{"formula": "orthorhombic divanadium pentoxide", "sg": "Pmmn", "xc": "r²SCAN+rVV10", "pressure coefficient of the band gap dE_g/dP [meV/GPa]": -91.4, "calculated V(dE_g/dV) [eV]": 4.40, "calculated slope of the minimum direct gap vs. ln(V/V_0) [eV]": 2.40, "bulk modulus B [GPa]": 48.1, "experiment": "bulk modulus = 50 GPa"}
{"formula": "L12 Mn3Ge", "sg": "Pm-3m", "case": "(111) plane strained biaxially by +0.8%", "xc": "GGA-PBEsol", "average volume per atom [Å³ per atom]": 11.7}
{"formula": "Al6As5Sb", "sg": "C222", "case": "at 3 GPa", "xc": "HSE06 hybrid DFT", "calculated band gap [eV]": 1.81}
{"formula": "YNi2Si", "sg": "P6_3/mmc", "xc": "r2SCAN meta-GGA", "real part of the dielectric function at 633 nm": -3.0, "Im(ε) at 633 nm": 15}
{"formula": "cubic Laves phase TiCo2", "case": "Be incorporated on the Co sublattice, on 1 of 16 sublattice sites", "xc": "TASK", "DOS within ~0.4 eV of E_F [states/eV per atom]": 1.231}
{"formula": "HoPtGe", "sg": "Pnma", "xc": "linear response in PBEsol", "λ_ep": 0.48}
{"formula": "Au4InSnSb2", "sg": "I4/mmm", "xc": "r2SCAN meta-GGA", "partial DOS of Au 5d states at E_F per eV and Au atom": 0.096, "partial DOS of In 5s states at E_F per eV and In atom": 0.13, "partial DOS of In 5p states at E_F per eV and In atom": 0.30, "partial DOS of Sn 5s states at E_F per eV and Sn atom": 0.052, "partial DOS of Sn 5p states at E_F per eV and Sn atom": 0.64, "partial DOS of Sb 5s states at E_F per eV and Sb atom": 0.043}
{"formula": "Co2NiAgAl4", "sg": "Pmm2", "xc": "GGA-PBEsol", "total magnetic moment per atom [μB per atom]": 0.00}
{"formula": "Au(111) (Fm-3m)/K2S(111) (Fm-3m) interface", "xc": "r²SCAN+rVV10", "d_min (film–substrate) [Å]": 3.14, "dipole-induced potential shift at the interface [eV]": 2.01}
{"formula": "TiRh3", "sg": "Pm-3m", "case": "Bi incorporated on the Ti sublattice, 11.1% Bi doping", "xc": "HSE06 hybrid DFT", "DOS within ~0.4 eV of E_F [states/eV per atom]": 0.528}
{"formula": "Sc2LiAgS4", "sg": "Ima2", "case": "in the unit cell of Sc2LiAgSe4", "xc": "HSE06 hybrid DFT", "calculated band gap [eV]": 2.09}
{"formula": "Ti8AlBi2", "sg": "C2/m", "xc": "r2SCAN meta-GGA", "avg. Bader charge (Ti) [e]": 0.49, "avg. Bader charge (Al) [e]": -1.06, "avg. Bader charge (Bi) [e]": -1.43}
{"formula": "ZrFePd6", "sg": "P4/mmm", "xc": "r2SCAN meta-GGA", "plasma energy [eV]": 3.59, "v_F,rms [×10⁵ m/s]": 5.04, "product of electrical resistivity ρ and carrier mean free path λ [×10⁻¹⁶ Ω m²]": 23.1, "lowest plasma frequency ω_p [eV]": 2.83, "largest principal value of ω_p [eV]": 3.92, "figure of merit ρλ along the optimal transport axis [×10⁻¹⁶ Ω m²]": 20.2}
{"formula": "iron thioaluminate (FeAl2S4)", "sg": "I-42m", "xc": "r2SCAN meta-GGA", "average volume per atom [Å³ per atom]": 20.9}
{"formula": "fcc holmium", "xc": "r2SCAN meta-GGA", "average volume per atom [Å³ per atom]": 30.9, "experiment": "Ho (P63/mmc): volume = 31.12 Å³/atom (diffraction)"}
{"formula": "beta-monocalcium silicate", "sg": "P-1", "case": "Li incorporated on the Ca sublattice, lattice site 2i, frac. coords [0.03, 0.25, 0.01]", "xc": "r²SCAN with HSE06 band edges", "remark": "further charges may be stable", "PL FWHM (300 K, electron capture, initial charge 0) [eV]": 0.76}
{"formula": "TiV4Ru5", "sg": "P4/mmm", "xc": "r2SCAN meta-GGA", "remark": "metallic, and in good metals electrons carry most of the heat", "Pugh's ratio B/G": 2.38, "speed of sound (longitudinal) [km s⁻¹]": 6.42, "transverse sound velocity [km s⁻¹]": 3.33, "mean acoustic wave velocity [km s⁻¹]": 3.73, "θ_D [K]": 464, "minimum lattice contribution to the thermal conductivity [W/(m·K)]": 1.3}
{"formula": "LiLa4RhO8", "sg": "Cmmm", "xc": "HSE06 hybrid DFT", "calculated minimum direct band gap [eV]": 1.86}
{"formula": "CsBiSnI6", "sg": "P312", "xc": "r²SCAN+rVV10", "average volume per atom [Å³ per atom]": 49.9}
{"formula": "HgMoSe2", "sg": "P-6m2", "xc": "derived from AFQMC on cohesion (with the RPA's size correction)", "correlation contribution to E_coh [eV/atom]": 3.36}
{"formula": "Ta4VSi3", "sg": "I4/mcm", "xc": "r2SCAN meta-GGA", "D(E_F) [per eV per atom]": 0.42}
{"formula": "BaSrHfNbO6", "sg": "F-43m", "xc": "r2SCAN meta-GGA", "bulk modulus B [GPa]": 177}
{"formula": "La2Ni3 on an AlGaN2(10-10) substrate", "xc": "r2SCAN meta-GGA", "interface energy [J m-2]": 0.32}
{"formula": "C6H8N3O9PPb", "sg": "P-1", "xc": "r²SCAN+rVV10", "formation energy from the elements [eV/atom]": -0.60}